Computed values

DFT-LDA gives AlGaHgSc (space group Pmmm, no. 47) (remark: without LO-TO splitting) a highest Γ-point phonon frequency of 290 cm-1.
EAM (force field) gives Ni3W (space group P63/mmc, no. 194) (remark: without LO-TO splitting) a highest Γ-point phonon frequency of 299 cm-1.
PET-OMat-S (machine-learned potential) gives ScZnIn2 (space group P4/mmm) (remark: without LO-TO splitting) a highest Γ-point phonon frequency of 221 cm-1.
r2SCAN meta-GGA gives Ag2GeIn2O6 (space group C2/m, no. 12) (remark: without LO-TO splitting) a highest Γ-point phonon frequency of 626 cm-1.
DFT (PBEsol) predicts that CaNiZn (space group Imma, no. 74) (remark: without LO-TO splitting) has a highest Γ-point phonon frequency of 225 cm-1.
DFT (PBEsol) gives rhombohedral vanadium trioxide (under biaxial strain of +1% in the (11-20) plane) (remark: without LO-TO splitting) a highest Γ-point phonon frequency of 618 cm-1.
r2SCAN meta-GGA predicts that BiCaO5Ti (space group P21/c, no. 14) (remark: has imaginary modes; without LO-TO splitting) has a highest Γ-point phonon frequency of 741 cm-1.
DFT (PBEsol) predicts that Cd2CsP2Rb (space group P4mm, no. 99) (+1.6% biaxial (001) strain at constant perpendicular cell length) (remark: without LO-TO splitting) has a highest Γ-point phonon frequency of 236 cm-1.
PET-OMat-S (machine-learned potential) predicts that CaGeMg (space group P-62m, no. 189) (remark: without LO-TO splitting) has a highest Γ-point phonon frequency of 264 cm-1.
PET-OMat-S (machine-learned potential) predicts that Al3Au5PdZr3 (space group Imm2, no. 44) (remark: without LO-TO splitting) has a highest Γ-point phonon frequency of 226 cm-1.
HISS gives AlScYZn (space group F-43m, no. 216) (remark: without LO-TO splitting) a highest Γ-point phonon frequency of 276 cm-1.
r2SCAN+D3(BJ)-ATM predicts that Bi2O8SrZr (space group C2/m, no. 12) (remark: without LO-TO splitting) has a highest Γ-point phonon frequency of 719 cm-1.
SevenNet-l3i5 (machine-learned potential) gives Co3FeSc2 (space group P63/mmc, no. 194) (remark: without LO-TO splitting) a highest Γ-point phonon frequency of 272 cm-1.
DFT (PBEsol) predicts that CdGa2La3Rh2 (space group Amm2, no. 38) (remark: without LO-TO splitting) has a highest Γ-point phonon frequency of 182 cm-1.
DFT (PBEsol) gives AlOSc3 (space group Pmmm, no. 47) (remark: without LO-TO splitting) a highest Γ-point phonon frequency of 503 cm-1.
HSE12s+SOC gives O8SnTi3 (space group P-43m, no. 215) (fixed Zr3SnO8 cell) (remark: without LO-TO splitting) a highest Γ-point phonon frequency of 714 cm-1.
r2SCAN meta-GGA gives CaH2O12P4 (space group P21/c, no. 14) (remark: without LO-TO splitting) a highest Γ-point phonon frequency of 2867 cm-1.
optB88-vdW predicts that zirconium silicon sulfide (space group P4/nmm, no. 129) (remark: without LO-TO splitting) has a highest Γ-point phonon frequency of 335 cm-1. In the lab, ZrSiS (P4/nmm) shows a highest zone-centre phonon of 347 cm⁻¹ (tetragonal PbFCl-type, single crystal, 300 K, Raman spectroscopy).
PET-OMat-S (machine-learned potential) gives AuCu9Sn2 (space group P4/mmm, no. 123) (remark: without LO-TO splitting) a highest Γ-point phonon frequency of 196 cm-1.
DFT (PBEsol) gives zinc telluride (space group R3m, no. 160) (remark: without LO-TO splitting) a highest Γ-point phonon frequency of 189 cm-1. As measured, ZnTe (F-43m) has a highest zone-centre phonon of 176.8 cm⁻¹ (inelastic neutron scattering at room temperature).
r2SCAN meta-GGA predicts that Ag3BO3 (space group R-3c) (remark: without LO-TO splitting) has a highest Γ-point phonon frequency of 1238 cm-1.
r2SCAN+U gives B6Ba2CoO12 (space group R-3, no. 148) (remark: without LO-TO splitting) a highest Γ-point phonon frequency of 1542 cm-1.
PET-OMat-S+D3(BJ) (machine-learned potential) predicts that N2O2S3 (space group C2/c, no. 15) (under 4 GPa) (remark: without LO-TO splitting) has a highest Γ-point phonon frequency of 1112 cm-1.
DFT-LDA gives Sn2Te3 (space group R-3m) (remark: without LO-TO splitting) a highest Γ-point phonon frequency of 166 cm-1.
r2SCAN+U predicts that Mg3O4V (space group P2/c, no. 13) (remark: without LO-TO splitting) has a highest Γ-point phonon frequency of 595 cm-1.
SevenNet-l3i5 (machine-learned potential) gives Bi6TeO12 (space group R-3) (remark: without LO-TO splitting) a highest Γ-point phonon frequency of 629 cm-1.
PET-OMat-S (machine-learned potential) gives NiMn2S4 (space group C2/m) (remark: not the ground state; without LO-TO splitting) a highest Γ-point phonon frequency of 376 cm-1.
EAM (force field) predicts that MoNi2 (space group P6/mmm, no. 191) (remark: without LO-TO splitting) has a highest Γ-point phonon frequency of 259 cm-1.
rVV10 predicts that S8TiZr3 (space group R-3m, no. 166) (under 4 GPa) (remark: without LO-TO splitting) has a highest Γ-point phonon frequency of 341 cm-1.
r2SCAN meta-GGA predicts that Cs3WO3F3 (space group R3) (remark: without LO-TO splitting) has a highest Γ-point phonon frequency of 914 cm-1.
r2SCAN meta-GGA predicts that ZnPtO3 (space group R-3) (remark: without LO-TO splitting) has a highest Γ-point phonon frequency of 669 cm-1.
PET-MAD-S 1.6 (machine-learned potential) predicts that SbSiTi (space group P4/nmm, no. 129) (remark: without LO-TO splitting) has a highest Γ-point phonon frequency of 328 cm-1.